{"compound": "AlB2-type YB₂", "space_group": "P6/mmm, #191", "system": "[112̄0] axis strained uniaxially by +2%", "method": "LDA", "lowest Γ-point phonon frequency excluding acoustic modes (imaginary reported as negative) [cm⁻¹]": 358.6}
{"compound": "Li₂HgSiSe₄", "space_group": "I4̄2m, #121", "method": "HSE06", "formation enthalpy [eV per atom]": -0.84}
{"compound": "SbVS₄", "space_group": "P2/m, #10", "system": "sheet, 2-layer stack", "method": "LDA", "remark": "doubtful", "cleaving energy [J m-2]": 0.34}
{"compound": "Li4SmTl3", "space_group": "Ima2", "method": "r2SCAN", "formation enthalpy [eV per atom]": -0.28}
{"compound": "PbS₂", "space_group": "I4/mcm, #140", "system": "neutral S vacancy, 24-atom supercell, S-rich conditions", "method": "LDA", "remark": "doubtful: it includes the strain energy of another functional's geometry", "ΔE_f [eV]": 0.85}
{"compound": "LiMgB", "space_group": "P6₃/mmc, #194", "method": "r2SCAN", "atomic volume [Å3/atom]": 15.5}
{"compound": "Y₄Sb₃P", "space_group": "Pm3̄m, #221", "method": "HSE06", "calculated band gap [eV]": 0.00}
{"compound": "NaMn2FeO6", "space_group": "Pmc21", "method": "r2SCAN", "total magnetic moment per atom [μ_B/atom]": 0.00}
{"compound": "LaLuV₂O₈", "space_group": "I4̄m2, #119", "method": "LDA", "isotropic shear modulus μ (Hill approximation) [GPa]": 45.64, "modulus of elasticity (Hill average) [GPa]": 123.6, "maximum zone-centre vibrational frequency of the computational cell [cm⁻¹]": 904.5, "mixing energy relative to LuVO₄ and LaVO₄ in the I41/amd structure [meV atom⁻¹]": 29.97, "ν_H": 0.354, "longitudinal wave speed c_L in a polycrystal [km/s]": 5.975}
{"compound": "RbGdPdO₃", "space_group": "C2/m, #12", "method": "r2SCAN", "formation enthalpy [eV per atom]": -2.14}
{"compound": "Ti2AlC MAX phase", "space_group": "P63/mmc", "system": "-0.75% biaxial strain in the (0001) plane", "method": "SevenNet-l3i5 (machine-learned potential)", "atomic volume [Å3/atom]": 13.8}
{"compound": "MgZnTe₂", "space_group": "P3m1, #156", "method": "PBEsol", "calculated direct gap E_g,dir [eV]": 1.259}
{"compound": "Os", "space_group": "P6₃/mmc, #194", "method": "SevenNet-0 (machine-learned potential)", "atomic volume [Å3/atom]": 14.4, "measured": "volume 13.98 Å³/atom (diffraction)"}
{"compound": "YAlCrS₄", "space_group": "I4̄, #82", "method": "r²SCAN+rVV10", "theoretical density [g/cc]": 3.39, "E_coh [eV per atom]": 4.95}
{"compound": "NaCu₂VSe₄", "space_group": "P1, #1", "method": "r²SCAN+rVV10", "total magnetic moment per atom [μ_B/atom]": 0.00}
{"compound": "Ti₂Mo₂SnC₃", "space_group": "P3m1, #156", "method": "r2SCAN", "theoretical density [g/cc]": 7.47, "formation energy ΔE_cp relative to the most competing phases [meV atom⁻¹]": 48, "density of states at the Fermi level [per eV per atom]": 0.48}
{"compound": "In₂GaP₃", "space_group": "P3m1, #156", "method": "GFN1-xTB (tight binding)", "isotropic shear modulus μ (Hill approximation) [GPa]": 29.59, "modulus of elasticity (Hill average) [GPa]": 77.84, "elastic constant C11 [GPa]": 111.5, "elastic constant C12 [GPa]": 48.94, "elastic constant C13 [GPa]": 45.58, "elastic constant C33 [GPa]": 129.2}
{"compound": "TlCaI₃", "space_group": "Pnma, #62", "method": "r²SCAN+rVV10", "formation energy ΔE_cp relative to the most competing phases [meV atom⁻¹]": 6}
{"compound": "Nb₂TiC₃", "space_group": "P3̄m1, #164", "method": "r2SCAN", "electron-phonon resistivity at 300 K [uOhm cm]": 22.9}
{"compound": "Ba4GeTe2", "space_group": "I-42d", "system": "temperature: 300", "method": "r2SCAN", "largest principal value of the r2SCAN BTE lattice thermal conductivity tensor at 300 K [W/m-K]": 0.67, "minimum principal component of κ_ph(300 K) from the BTE at the r²SCAN level [W/m-K]": 0.60, "r2SCAN Boltzmann-transport lattice thermal conductivity anisotropy (highest/lowest direction) at 300 K": 1.11, "directionally averaged lattice thermal conductivity κ_l at 300 K for a monoisotopic composition (Peierls–Boltzmann equation, r2SCAN) [W/m-K]": 0.65, "mean fractional phonon linewidth at T = 300 K from r²SCAN Boltzmann transport calculations [%]": 2.6, "r2SCAN BTE coherent share of κ_lat at 300 K [%]": 23}
{"compound": "IrO₂", "space_group": "P4₂/mnm, #136", "system": "P = 3 GPa", "method": "PBEsol", "(ρλ)_c [10⁻¹⁶ Ω m²]": 15.54}
{"compound": "Ca(OH)₂-II", "method": "r²SCAN+rVV10", "total magnetic moment per atom [μ_B/atom]": 0.00}
{"compound": "BaSnS2", "space_group": "P21/c", "method": "r²SCAN+rVV10", "electron effective mass m* [m0]": 0.71}
{"compound": "WMnP2", "space_group": "P63/mmc", "method": "r2SCAN", "total magnetic moment per atom [μ_B/atom]": 0.00}
{"compound": "ThCr2Si2-type BaZn₂P₂", "method": "r²SCAN+rVV10", "theoretical density [g/cc]": 5.23, "formation energy ΔE_cp relative to the most competing phases [meV atom⁻¹]": 25, "E_coh [eV per atom]": 3.36}
{"compound": "LiBa₂CuP₂", "space_group": "Pnma, #62", "method": "r2SCAN", "total magnetic moment per atom [μ_B/atom]": 0.00}
{"compound": "Ba3VN3", "space_group": "P63/m", "method": "r2SCAN", "theoretical density [g/cc]": 4.87, "E_coh [eV per atom]": 4.61, "density of states at the Fermi level [per eV per atom]": 0.07}
{"compound": "HgAl2S4", "space_group": "Fd-3m", "method": "HSE06@PBE", "calculated direct gap E_g,dir [eV]": 2.492}
{"compound": "GaAlP2", "space_group": "P-4m2", "system": "+1.2% biaxial strain in the (110) plane", "method": "PBEsol", "hole conductivity effective mass (directional harmonic mean) [m0]": 0.261, "isotropic shear modulus μ (Hill approximation) [GPa]": 48.83, "modulus of elasticity (Hill average) [GPa]": 122.2, "E_strained − E_unstrained [meV atom⁻¹]": 2.159, "ν_H": 0.252}
{"compound": "wurtzite-derived ZnSiN₂", "method": "evGW0", "calculated band gap [eV]": 5.47}
{"compound": "KZnSb", "space_group": "P6̄m2, #187", "system": "(0001) in-plane biaxial strain of +3%", "method": "PBEsol", "atomic volume [Å3/atom]": 32.4, "measured": "unstrained KZnSb (P63/mmc): volume 31.24 Å³/atom (diffraction)"}
{"compound": "ScTiW₂B₆", "space_group": "Amm2, #38", "method": "r2SCAN", "shear modulus μ [GPa]": 243.9, "modulus of elasticity [GPa]": 569}